How well do first-principles methods describe WNi4 (I4/m)?

Lattice constant a: calculated: PBE 5.745 Å; PBEsol 5.667 Å; r²SCAN 5.684 Å | measured: 5.73 Å (β, D1a MoNi4-type)
Lattice constant c: calculated: PBE 3.555 Å; PBEsol 3.51 Å; r²SCAN 3.515 Å | measured: 3.55 Å (body-centred tetragonal); 3.553 Å (tetragonal b.c., ordered, X-ray diffraction)
Heat capacity at 300 K: calculated: PET-OMAD-S (machine-learned potential) 117.6 J/(K mol WNi4); PBEsol 119.9 J/(K mol WNi4) | measured: 29 cal/(mol K) (heat capacity, 298 K)
Volume: calculated: PBE 11.73 Å³/atom; HSE12s 11.18 Å³/atom; BLYP 12.19 Å³/atom; HSEsol 11 Å³/atom; PBEsol 11.27 Å³/atom; SevenNet-0 (machine-learned potential) 11.71 Å³/atom; MEAM (force field) 11.66 Å³/atom; HSE06 11.3 Å³/atom; r2SCAN+rVV10 11.25 Å³/atom; OFR2 11.28 Å³/atom; LDA 10.97 Å³/atom; r²SCAN 11.36 Å³/atom; CHGNet 0.3.0 (machine-learned potential) 11.68 Å³/atom; vdW-DF3-opt1 11.33 Å³/atom | measured: 11.67 Å³/atom (diffraction)